At the r2SCAN with spin–orbit coupling level, TeSe in P1 (remark: The undoped crystal's own electrons and holes change the coefficient by 10 μV/K or more up to 10¹⁸ per cm³ at 600 K and up to 10¹⁹ at 900 K, and the second set's often at heavier doping and lower temperature too. Those values hang on the gap, and on giving electrons and holes the same relaxation time. r2SCAN usually makes a gap too narrow. HSE06 gives these bands a gap of 0.86 eV) shows an intrinsic carrier conc. (T = 300 K) of 1.8e+14 per cm³, an intrinsic carrier conc. (T = 600 K) of 1.5e+17 per cm³ and an intrinsic carrier conc. (T = 900 K) of 2.4e+18 per cm³.

At the r2SCAN+rVV10 level, NbLiCs2Se4 in Fddd shows a hull distance of 0.0 meV/atom, a cohesion energy of 3.94 eV/atom and a crystallographic density D_x of 4.10 g cm⁻³.

At the DFT-r2SCAN level, MnHfSi in P-62m shows a Bader partial charge averaged over Hf sites of 1.46 e, a Bader partial charge averaged over Mn sites of 0.09 e and a Bader partial charge averaged over Si sites of -1.54 e.

At the TM level, Sc4N in Cmce shows an electronic density of states near the Fermi level (within about 0.2 eV) of 1.746 states/eV per atom.

At the DFT-HSE06 level, a (10-10)-oriented CuAuRh2Sc4 surface in R-3m (d_slab = 5.3 Å) shows a calculated electronic band gap of 0.0 eV.

At the GAM level, NiCaBa in P21/m ([100] axis strained uniaxially by +2%) shows a lowest optical phonon frequency at Γ (imaginary shown as negative) of 50.18 cm-1.

At the r2SCAN+U shifted to the HSE06 gap level, Cs2Li2CoO4 in P-1 shows a RI at 589 nm (vibration direction 29° from b) of 1.89, a n(589 nm) at 28° from the a axis of 1.95 and a refractive index at 28° from [001] at a wavelength of 589 nm of 1.99.

According to DFT-r2SCAN, Sc2Ba2O5 in Ima2 (T = 600 K) has a lattice heat conductivity of 1.8 W/(m·K), a phonon thermal conductivity of the isotopically pure crystal of 1.8 W/(m·K), a κ_L at 100 nm grain size of 1.5 W/(m·K), a lattice thermal diffusivity α_L of 0.77 mm²/s, a volumetric specific heat at constant volume of 2.41 MJ/(m³ K) and an anharmonic linewidth/frequency (heat-capacity-weighted, %) of 7.8.

At the DFT-PBEsol level, Zn6NiIrBa2 in R-3m shows an electronic density of states near the Fermi level (within about 0.2 eV) of 0.454 states/eV per atom.

At the r2SCAN with spin–orbit coupling level, LaRhC2 in P41 (remark: The undoped crystal's own electrons and holes change the coefficient by 10 μV/K or more up to 10²⁰ per cm³ at 300 K, up to 10²⁰ at 600 K and up to 10²¹ at 900 K, and the second set's often at heavier doping and lower temperature too. Those values hang on the gap, and on giving electrons and holes the same relaxation time. r2SCAN can close a real gap. HSE06 gives these bands a gap of 0.19 eV) shows an intrinsic a-axis thermopower at 300 K of 69 μV K⁻¹, an intrinsic a-axis thermopower at 600 K of 51 μV K⁻¹, an intrinsic a-axis thermopower at 900 K of 33 μV K⁻¹, an intrinsic Seebeck coefficient along the c axis at 300 K of -176 μV K⁻¹, an intrinsic Seebeck coefficient along the c axis at 600 K of -155 μV K⁻¹ and an intrinsic Seebeck coefficient along the c axis at 900 K of -130 μV K⁻¹.

At the DFT-HSE06 level, CaNi3Si2 in P6/mmm shows a calculated electronic band gap of 0.0 eV.

At the DFT-r2SCAN level, CoTiGe in P-62m shows a density of states at the Fermi level of 0.33 per eV per atom.

At the DFT-r2SCAN level, NpGe3 in Pm-3m shows an atomic volume of 19 Å3/atom.

According to r2SCAN+rVV10, Pm-3m Ni3Si(111) grown on P-3m1 PtSe2(0001) has a work of separation W_sep of 1.44 J/m^2, a smallest cross-interface atomic separation of 2.34 Å and a contact potential difference (CPD) of 0.19 eV.

According to rev-vdW-DF2, Sn2CaSe2S in Amm2 (remark: doubtful: the cell and its end members may not have kept one structure) has an energy of mixing ΔE_mix (reference states: CaSn2S3 and CaSn2Se3, both in space group I4/mmm) of 6.629 meV/atom.

At the r2SCAN with spin–orbit coupling level, electrons in Hg2ZnS3 in P3m1 (remark: The undoped crystal's own electrons and holes change the coefficient by 10 μV/K or more up to 10¹⁸ per cm³ at 600 K and up to 10¹⁸ at 900 K, and the second set's often at heavier doping and lower temperature too. Those values hang on the gap, and on giving electrons and holes the same relaxation time. r2SCAN usually makes a gap too narrow. HSE06 gives these bands a gap of 0.97 eV) shows a (PF/τ)_max (300 K) of 0.94 ×10¹⁰ W/(m K² s), a (PF/τ)_max (600 K) of 2.7 ×10¹⁰ W/(m K² s) and a (PF/τ)_max (900 K) of 5.0 ×10¹⁰ W/(m K² s).

At the DFT-r2SCAN level, YRu2Sb2 in I4/mmm shows a Bader volume averaged over Y sites of 17.3 Å³, a Bader volume averaged over Ru sites of 20.5 Å³ and a Bader volume averaged over Sb sites of 23.3 Å³.

At the WC level, L21 Pd2MnSb shows an electronic density of states near the Fermi level (within about 0.2 eV) of 0.388 states/eV per atom, an average Fermi velocity of 5.744 10⁵ m/s, a spin polarisation near the Fermi level of -11.60 % and a maximum local spin moment of 3.974 Bohr magnetons. Experiment gives it an ordered moment of 4.4 μB (for Mn, magnetic and neutron diffraction study).

At the DFT-PBEsol level, ZrHf2Sc9 in Immm (remark: without LO-TO splitting) shows a top zone-centre optical mode of 208 cm-1.

According to r2SCAN+rVV10 with HSE06 band edges, a F_O center in Mo2HfO8 in P-31c (12i, frac. coords. 0.05 0.36 0.8, growth conditions minimizing the defect's E_form) (remark: further charges may be stable) has a defect formation energy ΔH_D,q (q = +1, E_F = E_V) of -2.51 eV and a defect formation energy ΔH_D,q (q = 0, E_F = E_V) of 1.24 eV.

At the r2SCAN+rVV10 with HSE06 band edges level, I4/mmm Ba2ZnN2(001) on Fd-3m Ge(100) shows an E_v(Ba2ZnN2) - E_v(Ge) of -1.08 eV and an E_c(Ba2ZnN2) - E_c(Ge) of -0.571 eV.

At the DFT-HSE06 level, Ga2CaO4 in P21/m shows a calculated electronic band gap of 5.2 eV.

At the r2SCAN with spin–orbit coupling level, NiCoSc2 in P4/mmm shows an orbital magnetic moment of cobalt with spins along c of 0.039 Bohr magnetons, an orbital magnetic moment of nickel with spins along c of 0.012 Bohr magnetons, an orbital contribution to the Co magnetic moment with spins oriented along the a axis of 0.041 Bohr magnetons and an orbital contribution to the Ni magnetic moment with spins oriented along the a axis of 0.018 Bohr magnetons.

At the r2SCAN+U+rVV10 level, NiHI3 in P-1 shows a Bader volume averaged over Ni sites of 12.7 Å³, a Bader volume averaged over H sites of 6.2 Å³ and a Bader volume averaged over I sites of 40.7 Å³.

According to r2SCAN+U, Cu3EuPb2Sr2O8 in P4/mmm has a hull distance of 6 meV/atom, a crystallographic density D_x of 7.59 g cm⁻³ and a heat of formation with spin-orbit effects included of -1.855 eV/atom.

At the r2SCAN+rVV10 level, SnBa2Te3 in C2/c shows a hull distance of 51 meV/atom, a cohesion energy of 4.02 eV/atom, a crystallographic density D_x of 5.35 g cm⁻³ and a heat of formation with spin-orbit effects included of -1.444 eV/atom.

According to DFT-r2SCAN, RuRb2O4 in Pnma (remark: has imaginary modes) has a wavenumber of the most imaginary phonon mode of -16 cm-1, a maximum phonon frequency of 857 cm-1 and a frequency of the highest longitudinal optical (LO) mode at the Γ point of 857 cm-1.

At the HSE06 with spin–orbit coupling level, Cd2HgS3 in Cmc21 shows an intrinsic a-axis thermopower at 900 K of -645 μV K⁻¹, an undoped thermopower at 900 K with ∇T along b of -641 μV K⁻¹ and an intrinsic Seebeck coefficient along the c axis at 900 K of -681 μV K⁻¹.

At the DFT-r2SCAN level, In5CdLa2 in I4/mmm shows an interband imaginary permittivity ε″ at 3 eV of 6.3 and an interband imaginary permittivity ε″ at 5 eV of 8.1.

According to MVS, InCd2NaS4 in Fmm2 has a median ħω of optical transitions of 7.087 eV.

At the DFT-r2SCAN level, InYCa in P3m1 shows an Y 4d orbital occupancy per atom of 2.0, a centroid of the occupied Y 4d PDOS (E_F = 0) of -1.38 eV, an In 5s orbital occupancy per atom of 1.3, a centroid of the occupied In 5s PDOS (E_F = 0) of -5.41 eV, an In 5p orbital occupancy per atom of 3.1 and a centroid of the occupied In 5p PDOS (E_F = 0) of -1.29 eV.

According to PET-OMat-S (machine-learned potential), Bi3Sn4Cs in P4/mmm has an atomic volume of 38 Å3/atom.